{"compound": "Mg4Au2In", "space_group": "R-3m, #166", "method": "DFT (PBEsol)", "remark": "without LO-TO splitting", "highest Γ-point phonon frequency [cm⁻¹]": 273}
{"compound": "cubic silicon pyrophosphate", "space_group": "Pa-3, #205", "method": "r²SCAN0", "highest zone-center phonon frequency with LO-TO splitting [cm⁻¹]": 1408}
{"compound": "C10H18CuN2O8", "space_group": "P21/c, #14", "method": "r²SCAN+rVV10", "C 2p orbital occupancy per atom": 2.5, "centroid of the occupied C 2p PDOS (E_VBM = 0) [eV]": -5.99, "O 2p orbital occupancy per atom": 4.8, "centroid of the occupied O 2p PDOS (E_VBM = 0) [eV]": -4.62}
{"compound": "YSb3S6", "space_group": "Pmn21, #31", "method": "HSEsol", "net spin moment [μB/atom]": 0.0}
{"compound": "InGa2N3", "space_group": "Cmc21, #36", "method": "r2SCAN meta-GGA", "elastic stiffness constant C11 [GPa]": 309, "elastic stiffness constant C12 [GPa]": 127, "elastic stiffness constant C13 [GPa]": 98.0, "elastic stiffness constant C22 [GPa]": 308, "elastic stiffness constant C23 [GPa]": 97.7, "elastic stiffness constant C33 [GPa]": 324}
{"compound": "hafnon (hafnium silicate)", "observed": "a = 6.569, c = 5.967 Å (zircon), density 7 g/cm³ (hafnon, zircon type)", "method": "r2SCAN meta-GGA", "unit-cell parameter a [angstrom]": 6.556, "cell length c [angstrom]": 5.966, "crystal density [g/cm3]": 7.009, "⟨d_NN⟩ [angstrom]": 1.704, "mean bond length at the Si site for 4-fold coordination [angstrom]": 1.624}
{"compound": "Mg2ZnSSeTe", "space_group": "C2", "method": "r2SCAN meta-GGA", "ΔH_f [eV atom⁻¹]": -1.2}
{"compound": "Au4Zn5", "space_group": "C2/m, #12", "method": "r2SCAN meta-GGA", "mean imaginary dielectric constant ε₂ due to interband transitions at wavelengths of 800 to 2500 nm": 35}
{"compound": "Ga2HfBr6", "space_group": "P-31m, #162", "method": "r²SCAN+rVV10 shifted to the HSE06 gap", "static refractive index n(0)": 2.18, "ε_inf": 4.73, "n at 589 nm": 2.34, "birefringence Δn at long wavelengths": 0.228, "optical birefringence at 589 nm": 0.353, "ν_d": 7.6}
{"compound": "AgGa0.233Rh0.767O2", "space_group": "R-3m, #166", "system": "chemically disordered alloy", "method": "r2SCAN meta-GGA", "ΔH_f [eV atom⁻¹]": -0.9}
{"compound": "PbClF(001)/GaAs(100)", "method": "r²SCAN+rVV10", "work of separation [J/m2]": 0.495, "minimum interfacial distance [angstrom]": 2.81, "interfacial dipole shift [eV]": -0.179}
{"compound": "Bi4As2S3", "space_group": "P-3m1, #164", "method": "r²SCAN+rVV10", "Bi–S nearest-neighbor distance [angstrom]": 2.74, "Bi–As nearest-neighbor distance [angstrom]": 2.86}
{"compound": "NdZn(111) on a Ca2Pt3O8(0001) substrate", "method": "r²SCAN+rVV10 with HSE06 band edges", "remark": "this method failed a lab check: a barrier's change between two metals on one substrate; 4f levels left out", "n-type SBH [eV]": 1.05, "p-type SBH [eV]": 1.91}
{"compound": "Ba3Fe2HfO9", "space_group": "P-3m1, #164", "method": "r²SCAN+U", "remark": "metallic, and in good metals electrons carry most of the heat", "bulk/shear modulus ratio": 1.65, "longitudinal speed of sound [km/s]": 6.18, "sound velocity v_T (shear mode) [km/s]": 3.58, "Debye-averaged speed of sound [km/s]": 3.98, "Debye temperature T_D [K]": 502, "minimum lattice thermal conductivity κ_min [W m-1 K-1]": 1.3}
{"compound": "CuIn3P2S2", "space_group": "P-4m2", "method": "r²SCAN + SOC", "remark": "The undoped crystal's own electrons and holes change the coefficient by 10 μV/K or more up to 10¹⁸ per cm³ at 300 K, up to 10¹⁹ at 600 K and up to 10²⁰ at 900 K, and the second set's often at heavier doping and lower temperature too. Those values, of which some even have their sign reversed, hang on the gap, and on giving electrons and holes the same relaxation time. r2SCAN usually makes a gap too narrow. HSE06 gives these bands a gap of 1.02 eV", "intrinsic a-axis conductivity normalised by the relaxation time τ at room temperature [×10¹⁸ per Ω m s]": 0.0089, "intrinsic a-axis conductivity normalised by the relaxation time τ at 600 K [×10¹⁸ per Ω m s]": 0.35, "intrinsic a-axis conductivity normalised by the relaxation time τ at 900 K [×10¹⁸ per Ω m s]": 1.4, "c-axis electrical conductivity per relaxation time σ/τ of the undoped material at 600 K [×10¹⁸ per Ω m s]": 0.41, "c-axis electrical conductivity per relaxation time σ/τ of the undoped material at 900 K [×10¹⁸ per Ω m s]": 1.5}
{"compound": "Ba5As2OSe", "space_group": "Cmc21", "method": "r²SCAN+rVV10", "elastic shear modulus [GPa]": 16.5, "modulus of elasticity in tension [GPa]": 42.3, "Poisson ratio (ν)": 0.28, "crystal density [g/cm3]": 5.15, "modulus of hydrostatic compression [GPa]": 30.9, "universal anisotropic index": 0.60}
{"compound": "Tl3TeBr", "space_group": "C2/m, #12", "method": "DFT (PBEsol)", "mean atomic volume [Å^3/atom]": 35}
{"compound": "CaSnO3", "space_group": "P21/c", "observed": "CaSnO3 (Pnma): shear modulus 89.3 GPa (powder, ultrasonic interferometry), bulk modulus 163 GPa; CaSnO3 (perovskite type, Pnma): density 5.572 g/cm³ (X-ray cell volume)", "method": "r2SCAN meta-GGA", "elastic shear modulus [GPa]": 50.9, "modulus of elasticity in tension [GPa]": 135, "Poisson ratio (ν)": 0.33, "crystal density [g/cm3]": 5.33, "modulus of hydrostatic compression [GPa]": 126, "universal anisotropic index": 2.0}
{"compound": "Sc3GaN4", "space_group": "I4/mmm, #139", "method": "r2SCAN meta-GGA", "mean atomic volume [Å^3/atom]": 11}
{"compound": "Y3PdPt2InSn2", "space_group": "Amm2, #38", "method": "r2SCAN meta-GGA", "electronic DOS at the Fermi energy [per eV per atom]": 0.36}
{"compound": "silver gallium telluride", "space_group": "P21/c, #14", "observed": "AgGaTe2 (I-42d): volume 29.51 Å³/atom (diffraction)", "method": "HSE06 hybrid DFT", "mean atomic volume [Å^3/atom]": 30}
{"compound": "barium monoferrite", "space_group": "Cmc21, #36", "method": "PBEsol+DMFT at 600 K", "relative spectral weight of the magnetic ions at the poorer edge of that gap [%]": 40}
{"compound": "Ag2In8Ga3", "space_group": "Cmmm, #65", "method": "r2SCAN meta-GGA", "ΔH_f [eV atom⁻¹]": 0.0}
{"compound": "CmAsO4", "space_group": "I41/a", "method": "r2SCAN meta-GGA", "hole effective mass m_h* in the (001) plane [m0]": 7.2, "c-axis hole effective mass [m0]": 6.7}